According to r²SCAN, quasi-harmonic to first order, at constant pressure, with the electrons' part, if any, Ag2 Ge2 Nd1 in I4/mmm has a heat capacity at constant pressure at 300 K (r2SCAN) of 125.0 J/(mol K).

At the PBEsol+DMFT level, O5 Pb2 Pd3 in Cmmm (P = 15 GPa) shows a Sommerfeld coefficient of 7.65 mJ/(mol K²).

At the DFT-r2SCAN level, Al4 Ca3 Pt4 in I-43m shows an energy above the hull (EAH) of 70 meV per atom, an E_coh per atom of 4.94 eV per atom, a density of states at the Fermi energy of 0.46 per eV per atom, a γ_band of 11.8 mJ/(mol K²), a crystal density of 7.33 g/cm^3 and an E_form (SOC) of -0.979 eV per atom.

According to DFT-r2SCAN, Cu3 Mg2 P1 in P6_3/mmc has an energy above the hull (EAH) of 118 meV per atom, an E_coh per atom of 3.34 eV per atom, a density of states at the Fermi energy of 0.18 per eV per atom, a γ_band of 2.58 mJ/(mol K²) and a crystal density of 5.41 g/cm^3.

At the DFT-r2SCAN level, Al3 Pd1 in Pnma shows an energy above the hull (EAH) of 25 meV per atom, an E_coh per atom of 4.20 eV per atom, a density of states at the Fermi energy of 0.24 per eV per atom, a γ_band of 2.24 mJ/(mol K²) and a crystal density of 4.80 g/cm^3. In experiments on Al3 Pd1 (phase not stated), the density is 4.583 g/cm³ (X-ray).

According to DFT-r2SCAN, Mn2 V13 in P-1 has an energy above the hull (EAH) of 14 meV per atom, an E_coh per atom of 4.52 eV per atom, a density of states at the Fermi energy of 1.14 per eV per atom, a γ_band of 40.4 mJ/(mol K²) and a crystal density of 6.65 g/cm^3.

According to DFT-r2SCAN, amorphous W52Ta26Si15P7 (at.%) (remark: a learned potential made the glass) has a DOS at EF of 0.53 per eV per atom and a Sommerfeld constant from the bare density of states of 1.6 ×10⁻⁴ k_B/K per atom.

At the DFT-r2SCAN level, Ce1 Na5 O5 in C2/m shows an energy above the hull (EAH) of 33 meV per atom, an E_coh per atom of 4.15 eV per atom, a density of states at the Fermi energy of 0.50 per eV per atom, a γ_band of 13.1 mJ/(mol K²) and a crystal density of 3.49 g/cm^3.

At the DFT-r2SCAN level, Ba1 H9 Os1 in P6_3/mmc shows an energy above the hull (EAH) of 143 meV per atom, an E_coh per atom of 3.04 eV per atom, a density of states at the Fermi energy of 0.10 per eV per atom, a γ_band of 2.8 mJ/(mol K²), a crystal density of 5.07 g/cm^3 and an E_form (SOC) of -0.201 eV per atom.

According to DFT-r2SCAN, Cu2 Sr1 in C2/m has an energy above the hull (EAH) of 62 meV per atom, an E_coh per atom of 3.20 eV per atom, a density of states at the Fermi energy of 0.49 per eV per atom, a γ_band of 3.45 mJ/(mol K²) and a crystal density of 5.52 g/cm^3.

According to r²SCAN+rVV10, Ce4C2I2Br3 in C2/m has an E_coh per atom of 5.12 eV per atom, a density of states at the Fermi energy of 0.16 per eV per atom, a γ_band of 4.1 mJ/(mol K²), a crystal density of 5.61 g/cm^3 and an E_form (SOC) of -1.465 eV per atom.

At the PET-MAD, harmonic, at constant volume, on a structure that the potential relaxed and DFT didn't level, Ba1 Cu3 O5 Sb1 in P222_1 shows a harmonic heat capacity at 298 K by a learned potential of 202 J/(mol K).

At the DFT-r2SCAN level, Cl2 H12 Sr7 in P-6 shows an entropy of lattice vibrations at 50 K of 42 J/(mol K), an entropy of lattice vibrations at 100 K of 134 J/(mol K), an entropy of lattice vibrations at 200 K of 277 J/(mol K), an entropy of lattice vibrations at 298 K of 388 J/(mol K), an entropy of lattice vibrations at 600 K of 653 J/(mol K) and an entropy of lattice vibrations at 1000 K of 892 J/(mol K).

According to r²SCAN, harmonic, at constant volume, C2 N4 O6 Te1 Y6 in P-3m1 has a lattice specific heat at 298 K in the harmonic approximation (r2SCAN) of 361 J/(mol K).

At the DFT-r2SCAN level, HfH2S in R3m shows a Cv(50 K) of 9.6 J/(mol K), a Cv(100 K) of 24.8 J/(mol K), a Cv(200 K) of 42.4 J/(mol K), a Cv(298 K) of 53.6 J/(mol K), a Cv(600 K) of 77.2 J/(mol K) and a Cv(1000 K) of 89.6 J/(mol K).

According to DFT-r2SCAN, Cu3 Ga1 Ni1 in Cmcm has an energy above the hull (EAH) of 107 meV per atom, an E_coh per atom of 3.89 eV per atom, a density of states at the Fermi energy of 0.36 per eV per atom, a γ_band of 4.30 mJ/(mol K²) and a crystal density of 8.88 g/cm^3.

At the DFT-r2SCAN level, Mg3 Pt2 Sr1 in C2/m shows an energy above the hull (EAH) of 41 meV per atom, an E_coh per atom of 3.78 eV per atom, a density of states at the Fermi energy of 0.32 per eV per atom, a γ_band of 4.56 mJ/(mol K²), a crystal density of 6.86 g/cm^3 and an E_form (SOC) of -0.700 eV per atom.

At the r²SCAN+U level, Fe2 O4 Sr1 in P2_1/m shows a Cv(50 K) of 16.1 J/(mol K), a Cv(100 K) of 54.6 J/(mol K), a Cv(200 K) of 112.7 J/(mol K), a Cv(298 K) of 140.0 J/(mol K), a Cv(600 K) of 164.5 J/(mol K) and a Cv(1000 K) of 170.8 J/(mol K).

At the r²SCAN+rVV10 level, Rh1 Sb1 Te4 in P2/m shows an energy above the hull (EAH) of 48 meV per atom, an E_coh per atom of 3.36 eV per atom, a density of states at the Fermi energy of 0.42 per eV per atom, a γ_band of 5.94 mJ/(mol K²), a crystal density of 7.46 g/cm^3 and an E_form (SOC) of -0.252 eV per atom.

At the r²SCAN+U level, Co2(OH)3Cl in C2/m shows a Cv(50 K) of 24.3 J/(mol K), a Cv(100 K) of 63.0 J/(mol K), a Cv(200 K) of 115.2 J/(mol K), a Cv(298 K) of 145.8 J/(mol K), a Cv(600 K) of 181.8 J/(mol K) and a Cv(1000 K) of 196.2 J/(mol K).

According to r²SCAN+rVV10, amorphous ZnO–In2O3 (81 mol% ZnO, 19 mol% In2O3) (remark: a learned potential made the glass) has a phonon contribution to the entropy at 300 K of 2.83 k_B per atom and an E_ZPE of 57.6 meV per atom.

At the PBEsol+DMFT level, Ag1 Ni1 Pt4 in P4/mmm shows a Sommerfeld coefficient of 26.442 mJ/(mol K²).

At the DFT-r2SCAN level, CeSiO4 in I41/amd shows an entropy of lattice vibrations at 50 K of 5.4 J/(mol K), an entropy of lattice vibrations at 100 K of 24.0 J/(mol K), an entropy of lattice vibrations at 200 K of 67.8 J/(mol K), an entropy of lattice vibrations at 298 K of 105.6 J/(mol K), an entropy of lattice vibrations at 600 K of 190.8 J/(mol K) and an entropy of lattice vibrations at 1000 K of 261.6 J/(mol K).

At the DFT-r2SCAN level, Co4 Ga1 Mn3 in I4/mmm shows an entropy of lattice vibrations at 50 K of 6.4 J/(mol K), an entropy of lattice vibrations at 100 K of 43.2 J/(mol K), an entropy of lattice vibrations at 200 K of 132.8 J/(mol K), an entropy of lattice vibrations at 298 K of 201.6 J/(mol K), an entropy of lattice vibrations at 600 K of 333.6 J/(mol K) and an entropy of lattice vibrations at 1000 K of 433.6 J/(mol K).

At the DFT-r2SCAN level, Ca2Ni15Zn2 in R-3m shows an energy above the hull (EAH) of 18 meV per atom, an E_coh per atom of 4.13 eV per atom, a density of states at the Fermi energy of 0.99 per eV per atom, a γ_band of 44.5 mJ/(mol K²) and a crystal density of 7.59 g/cm^3.

According to PBEsol+DMFT, Co5PtCu in I4mm (+2.25% shear strain between [110] and [001]) has a Sommerfeld coefficient of 122.01 mJ/(mol K²).

At the DFT-r2SCAN level, Pd2PtBi in P4/mmm shows an energy above the hull (EAH) of 67 meV per atom, an E_coh per atom of 4.18 eV per atom, a density of states at the Fermi energy of 0.87 per eV per atom, a γ_band of 8.20 mJ/(mol K²), a crystal density of 14.73 g/cm^3 and an E_form (SOC) of -0.065 eV per atom.

According to PBEsol+DMFT, niobium arsenide (NbAs) in I4_1md has a Sommerfeld coefficient of 0.296 mJ/(mol K²). In the lab, it shows a Sommerfeld coefficient of 0.09 mJ/(mol K²) (below 7 K, by thermal relaxation calorimetry, on three single crystals together).

At the r²SCAN+rVV10, harmonic, at constant volume level, zinc telluride (ZnTe) in P6_222 shows a lattice specific heat at 298 K in the harmonic approximation (r2SCAN) of 48.2 J/(mol K). When ZnTe (sphalerite, F-43m) is measured, the heat capacity is 51 J/(mol K) (298 K).

At the PBEsol+DMFT level, Co2 Cu9 Sb1 in P-3m1 (remark: not the ground state) shows a Sommerfeld coefficient of 73.85 mJ/(mol K²).

According to PBEsol+DMFT, Nb1 S3 Se1 Sn1 in P3m1 has a Sommerfeld coefficient of 7.362 mJ/(mol K²).

At the PET-OMAD-S (machine-learned potential) level, barium telluride (BaTe) in P6_3/mmc shows an entropy at 298.15 K of 101.60 J/(mol K). In experiments on BaTe (Fm-3m), the standard entropy is 99.6 J/(mol K) (298 K).